DFT results

Compound	Space group	System	measured	Functional	Remark	Volume [Å³ per atom]
AsPO4	I41/a	at 6 GPa	AsPO4 (Pnma) at ambient pressure: volume = 12.71 Å³/atom (diffraction)	HISS	-	9.5
Ag₂CuAsS₄	I4̄	-	-	r2SCAN	-	21.0
B2 PdAl	Pm3̄m	+2.4% biaxial strain in the (001) plane	-	SG4	doubtful: the k-mesh, or the interpolation on it, may be too coarse	14.3
CdZn₂SeTe₂	C222	-	-	PET-OMat-S (machine-learned potential)	-	26.5